When AuPd6Ba2P (C2/m) is calculated with HSE, the computed E_g is 0.0 eV.
When La3InTe6 (Cmc21) is calculated with DD-RSH-CAM with spin-orbit coupling, the computed E_g is 1.5 eV.
When cubic SrCl2 is calculated with HSE, the computed E_g is 6.7 eV. As measured, it has a band gap of 7.5 eV.
We ran HSE on Y2CBr2 (R-3m) and found that its computed E_g is 1.6 eV.
When RhPrSi (P4/nmm) is calculated with HSE, the computed E_g is 0.0 eV.
When NpCuCl6 (C2/m) is calculated with HSE, the computed E_g is 2.5 eV.
When perovskite MgGeO3 (Pnma) is calculated with DD-RSH-CAM with spin-orbit coupling, the computed E_g is 6.5 eV. As measured, MgGeO3 (Pbca) has an optical gap of 5.68 eV (polycrystal, 295 K, diffuse reflectance).
We ran GW (G₀W₀@HSE06) on InGa2AlP2As2 (Cm) and found that its computed E_g is 2.0 eV.
We ran HSE on the random-alloy phase of AgIn0.9Ga0.1Te2 (I-42d) and found that its computed E_g is 1.0 eV.
When SnAl2GaLa2 (Amm2) is calculated with HSE, the computed E_g is 0.0 eV.
When Ni2Ba2TeIO12 (P312) is calculated with r2SCAN+U, the computed E_g is 0.8 eV.
When wurtzite-stannite ZnAg2SiS4 is calculated with DD-RSH-CAM, the computed E_g is 3.0 eV. As measured, ZnAg2SiS4 (Pc) has an optical gap of 3.28 eV.
We ran HISS on rock-salt YbSe (Fm-3m) (on the r2SCAN+rVV10 structure) and found that its computed E_g is 1.3 eV. When it is measured, the band gap is 1.35 eV (lower end of a quoted experimental range).
We ran r²SCAN on In8Mg3 (C2/m) and found that its computed E_g is 0.0 eV.
We ran HSE on C22H18N4O2 (P-1) and found that its computed E_g is 2.4 eV.
When Au2Cs3Br (P4/mmm) is calculated with HSE, the computed E_g is 2.0 eV.